Simulation summary

Calculations on La$_{4}$GeTe$_{3}$ [Cmmm, #65] with DFT-r2SCAN yield a K$_{0}$ of 56 GPa.
With r²SCAN+U, we obtain for NiAlCrGeO$_{6}$ [R3, #146] a K$_{0}$ of 230 GPa.
Calculations on PbSiTeO$_{6}$ [P$\bar{6}$c2, #188] with DFT-r2SCAN yield a K$_{0}$ of 127 GPa.
Calculations on CaCr$_{2}$B$_{6}$ [Immm, #71] with DFT-r2SCAN yield a K$_{0}$ of 186 GPa.
Calculations on YIn3N4 [Pm-3m] (on the lattice of ScIn3N4) with DFT-r2SCAN yield a K$_{0}$ of 233 GPa.
Calculations on Ba$_{4}$SnS$_{5}$ [I4, #79] with r²SCAN+rVV10 yield a K$_{0}$ of 44 GPa.
With HSE12s, we obtain for LaY2Cu [P4mm] a K$_{0}$ of 43 GPa.
Calculations on PrCr2B6 [Immm] with DFT-r2SCAN yield a K$_{0}$ of 200 GPa.
Calculations on Cs$_{3}$(B$_{12}$H$_{12}$)I [R$\bar{3}$m, #166] with DFT-r2SCAN yield a K$_{0}$ of 13 GPa.
Calculations on Na3Ag3SbAs [R3m] with DFT-PBEsol yield a K$_{0}$ of 32 GPa.
Calculations on Pt2ZnAl2 [P-3m1] (at 8 GPa) with DFT-PBEsol yield a K$_{0}$ of 198 GPa.
With DFT-r2SCAN, we obtain for CsCl-type YAl a K$_{0}$ of 66 GPa.
Calculations on Ba2TmInSe5 [Cmc21] with r²SCAN+rVV10 yield a K$_{0}$ of 41 GPa.
Calculations on CaF$_{2}$ [P4$_{2}$/mnm, #136] with DFT-r2SCAN yield a K$_{0}$ of 71 GPa. Experimentally, CaF2 (phase not stated) has a bulk modulus of 90 GPa (300 K, cubic, from single-crystal elastic constants).
Calculations on tetragonal SrSi$_{2}$ with DFT-r2SCAN yield a K$_{0}$ of 58 GPa. Measurements on SrSi2 (SrSi2 type, P4332) find a bulk modulus of 50.3 GPa.
Calculations on ordered Ga$_{0.2}$Al$_{0.8}$P$_{0.2}$As$_{0.8}$ [Imm2, #44] with DFT-r2SCAN yield a K$_{0}$ of 79 GPa.
Calculations on Ba$_{4}$PbTi$_{2}$SnO$_{12}$ [P4/mmm, #123] with DFT-r2SCAN yield a K$_{0}$ of 159 GPa.
Calculations on Sc$_{4}$SnBiTe$_{2}$ [P2/m, #10] with r²SCAN+rVV10 yield a K$_{0}$ of 66 GPa.
With DFT-r2SCAN, we obtain for LaN$_{2}$ [C2/c, #15] a K$_{0}$ of 108 GPa.
With r²SCAN+U, we obtain for Mn$_{2}$TiO$_{4}$ [P4$_{3}$22, #95] a K$_{0}$ of 156 GPa.
Calculations on Ba$_{3}$Cu$_{2}$Au$_{4}$ [C2/m, #12] with DFT-r2SCAN yield a K$_{0}$ of 50 GPa.
With r²SCAN+rVV10, we obtain for orthorhombic Sb2Se3 [Pnma] a K$_{0}$ of 27 GPa. Measurements on Sb2Se3 (Pnma) find a bulk modulus of 32.7 GPa (powder, pressure-volume equation of state).
Calculations on CuCrSnS$_{4}$ [Imma, #74] with DFT-r2SCAN yield a K$_{0}$ of 88 GPa.
Calculations on HgSc2S4 [Fd-3m] with DFT-r2SCAN yield a K$_{0}$ of 76 GPa.